DFT results

InGaN2 (space group P-4m2), -2% biaxial strain in the (110) plane by HSE06@PBE → calculated smallest direct gap 1.350 eV; vs experiment: In0.5Ga0.5N (alloy, wurtzite, P63mc): band gap = 1.75 eV (film, 295 K, optical absorption)
Cs6WO6 (space group #148) by r²SCAN → formation energy -1.81 eV per atom
AgPbO2 (space group #12) by r²SCAN → magnetic moment 0.00 μB per atom
Na–S in Al30In6N36 by VASP (PBE+U) → level above the valence edge 1.445 eV, log10 of the hole capture coefficient -10.1 cm³/s, DLTS peak temperature 792 K, radiative electron capture coefficient 0.0944 10⁻¹³ cm³/s
HfWRuC (space group #187) by GGA-PBEsol → formation energy -0.29 eV per atom
Ru: the Ru(0001) surface with 1 O, 2 Ru and 1 H added, structure f2d64e by our DFT code (PBEsol) → energy from the start -0.90 eV
ScCu2 (space group #139) by GGA-PBEsol → elastic constant C13 88.66 GPa, elastic constant C33 187.4 GPa, elastic constant C44 55.71 GPa, Poisson's ratio (Hill average) 0.317
YbPd3H (space group #221) by r²SCAN → density 11.75 g/cm³, energy above competing phases 17 meV/atom, cohesive energy 3.99 eV/atom
ordered Bi2S1.5Te1.5 (space group #8) by HSE → calculated widest gap near the Fermi level 0.558 eV, calculated gap between filled and empty levels 0.558 eV; vs experiment: Bi2S1.5Te1.5 (alloy, R-3m): band gap = 0.2 eV (ARPES at 10-80 K)
LiMg4Sb2As (space group #166) by r²SCAN, averaged at 300 K → mean hole mass 0.93 mₑ
sodium hexafluorophosphate (space group #36) by r²SCAN → magnetic moment 0.00 μB per atom
indium oxyfluoride (space group #57) by r²SCAN+rVV10 → formation energy -2.32 eV per atom
Ba2CuO2Cl (space group R-3m), +1.5% uniaxial strain along [0001] by GGA-PBEsol → lowest optical phonon at the zone centre (negative if imaginary) 43.26 cm⁻¹, mean lattice thermal conductivity at 300 K 2.903 W/(m K), lattice thermal conductivity across the c axis at 300 K 3.173 W/(m K), lattice thermal conductivity along the c axis at 300 K 2.362 W/(m K), mean lattice thermal conductivity at 300 K with a single isotope of each element 2.918 W/(m K)
cobalt(II) iodide (space group #58) by r²SCAN+U+rVV10 → density 5.68 g/cm³, energy above competing phases 67 meV/atom; vs experiment: CoI2 (α, P-3m1): density = 5.68 g/cm³
barium hydride (space group #62) by PET-OMat-S (machine-learned potential) → formation energy -0.52 eV per atom; vs experiment: formation enthalpy = -40.9 kcal/mol (distorted PbCl2 type)
rock-salt TaC (space group Fm-3m), at 2.5 GPa by LDA → bulk modulus 370 GPa; vs experiment: TaC (rock salt, Fm-3m) at ambient pressure: bulk modulus = 283 GPa (single crystal, from measured single-crystal elastic constants)
potassium tetrafluoroborate (space group #114) by r²SCAN → formation energy -3.23 eV per atom; vs experiment: KBF4 (orthorhombic, Pnma): formation enthalpy = -1886 kJ/mol, or -3.258 eV/atom
α-manganese sulfide by r²SCAN → density 4.18 g/cm³, energy above competing phases 45 meV/atom, cohesive energy 4.17 eV/atom; vs experiment: density = 3990 kg/m³, or 3.99 g/cm³ (298 K), cohesive energy = 773.7 kJ/mol (enthalpy of atomisation at 298 K)
antiperovskite Sr3NSb by PET-OMAD-S (machine-learned potential) → volume 27.0 Å³ per atom
CsCl-type mercury telluride by r²SCAN+D4 → density 10.19 g/cm³, energy above competing phases 444 meV/atom, states at Fermi level 0.74 per eV per atom; vs experiment: HgTe (F-43m): density = 8.079 g/cm³ (single crystal, 290 K)
CV2 (space group #164) by GGA-PBEsol → phonon-limited resistivity at 300 K 28.1 μΩ cm
GaAlO3 (space group R3m), +1% biaxial strain in the (0001) plane by PBE+D3(BJ) → transverse speed of sound in a polycrystal 2.739 km/s, elastic Debye temperature 420.2 K
Ga2AlAs3 (space group #119) by HSE06@PBE → calculated band gap 1.63 eV
CsCuZrSe3 (space group #63) by r²SCAN+rVV10 → density 5.50 g/cm³, energy above competing phases -87 meV/atom, cohesive energy 4.50 eV/atom